Compound & Space group & System & observed & Method & Remark & Result \\
\hline
β-Y2Si2O7 & C2/m, #12 & - & - & HSE & - & Y-site bond length averaged over the 6 nearest neighbours 2.269 angstrom \\
Li2MnSiS4 & I-4, #82 & - & - & r²SCAN & - & energy above the convex hull 6 meV/atom; cohesive energy Ec 4.06 eV per atom; ρ 2.33 g/cm3 \\
YTiFe4 & F-43m & - & - & r²SCAN & - & C11 194 GPa; C12 81.4 GPa; C44 74.9 GPa \\
K3Ta2BiO9 & P-3m1, #164 & (0001) plane strained biaxially by +1.5% & - & HISS & - & frequency of the lowest Γ-point optical mode (negative values denote imaginary frequencies) 137.2 1/cm \\
ZrTi2CuN & P4/mmm, #123 & - & - & r²SCAN & - & mean Bader atomic volume of zirconium 14.7 Å³; mean Bader atomic volume of titanium 12.0 Å³; mean Bader atomic volume of copper 22.8 Å³; mean Bader atomic volume of nitrogen 11.7 Å³ \\
Au4Ag5 & I4/mmm, #139 & - & - & r²SCAN & - & enthalpy of formation -0.06 eV per atom \\
Hf7ZrO16 & P-1, #2 & - & - & r²SCAN & - & root-mean-square displacement of Hf along one axis at 298 K 0.052 angstrom; root-mean-square displacement of Zr along one axis at 298 K 0.053 angstrom; root-mean-square displacement of O along one axis at 298 K 0.070 angstrom \\
Hg2SSe & Pmc21 & - & - & PET-OMat-S+D3(BJ) (machine-learned potential) & - & bulk modulus B0 51 GPa \\
W3B & Cmcm, #63 & - & - & r²SCAN & - & enthalpy of formation -0.12 eV per atom \\
BaCu6Te6S & P2 & - & - & r²SCAN & - & modulus of the sulfur nuclear quadrupole coupling e²Qq/h 7.02 MHz; highest ν_NQR(S) 4.02 MHz \\
AgAlSiS4 & I-4, #82 & mobile holes (h⁺) & - & HSE06 with spin–orbit coupling & - & Seebeck coefficient (1e+18 cm⁻³ doping, 900 K) 815 uV/K; Seebeck coefficient (1e+19 cm⁻³ doping, 900 K) 617 uV/K; Seebeck coefficient (1e+20 cm⁻³ doping, 900 K) 418 uV/K; Seebeck coefficient (1e+21 cm⁻³ doping, 900 K) 218 uV/K \\
Sr2NiCuGe4 & Amm2 & - & - & r²SCAN & metallic, and in good metals electrons carry most of the heat & Pugh's ratio B/G 1.71; longitudinal acoustic velocity 4.60 km/s; transverse acoustic velocity 2.64 km/s; mean sound velocity vm 2.93 km/s; θ_Debye 320 K; κ_min 0.74 W/m-K \\
Fe3Pd4 & C2/m, #12 & - & - & r²SCAN & - & maximum local magnetic moment 3.29 Bohr magnetons; Js 1.26 T; absolute DOS spin polarization at EF 55 %; magnetic energy difference ΔE = E_other − EFM (lowest-energy other order) 20 meV per magnetic atom \\
MnB4 & Pnnm & at 600 K & - & r²SCAN & - & size of cubic forces relative to harmonic forces in per cent for classical thermal motion 19; Γ_4ph as a percentage of Γ_total for heat-carrying phonons 8; percentage contribution of tunneling to thermal conductivity 1 \\
rock-salt NaF & Fm-3m & - & volume 12.49 Å³/atom (341 K, diffraction) & PET-MAD (a learned potential that was trained on r²SCAN), at its own relaxed structure and not DFT's & - & V/N 12.1 Å³ per atom \\
Hf2S4Br3Cl & P1, #1 & - & - & DFT-LDA & - & enthalpy of formation -1.60 eV per atom \\
MgZn3O4 & Cm, #8 & 300 K & - & r²SCAN & - & 50% quantile of the κL-weighted phonon frequency distribution 72 1/cm; 90% quantile of the κL-weighted phonon frequency distribution 157 1/cm \\
Cu2(OH)3Cl & P21/m & (121) surface, ending in 3 O over H3Cl & - & r²SCAN+rVV10 & - & calculated Eg(surface) 1.05 eV \\
Rb2PuI2Br4 & C2/m, #12 & - & - & r²SCAN+rVV10 shifted to the HSE06 gap & - & calculated energy difference ΔE (absorption onset minus band gap) 0.08 eV; photon energy hν at the 10 per micron onset of direct absorption 2.79 eV; direct contribution to the absorption coefficient at 589 nm 2.7 per μm; limiting efficiency of a 0.5-micrometre-thick solar cell based on the direct absorption spectrum 21.4 % \\
CaAlO(BO3) & Ccc2, #37 & B antisite on the Al site, at the allowed chemical potentials that minimize its formation energy & - & r²SCAN with HSE06 band edges & - & midgap formation energy 0.39 eV \\
Ca3Ni3Al & Cmcm & - & - & r²SCAN & - & unscreened Drude plasma energy 3.30 eV; minimum unscreened plasma energy over polarizations 2.17 eV; lowest plasmon energy ħω_pl 11.96 eV; LSPR quality factor −ε′/ε″ (λ = 633 nm) 0.33; percentage of solar radiation absorbed by an opaque slab 40 %; visible light transmittance of a 10 nm film 33 % \\
Fr2MgH4 & I4/mmm, #139 & - & - & r²SCAN & - & lattice constant a 4.349 angstrom; unit-cell parameter c 15.23 angstrom \\
HgPb2I4 & C2/m & - & - & PET-OMAD-S (machine-learned potential) & without LO-TO splitting & highest Γ-point phonon frequency 111 1/cm \\
BaH2SiP4O14 & P-1, #2 & 300 K & - & r²SCAN & - & median group velocity of heat-carrying phonons along the direction of lowest thermal conductivity 2.2 km/s; median lifetime of heat-carrying phonons along the direction of lowest thermal conductivity 7.0 ps \\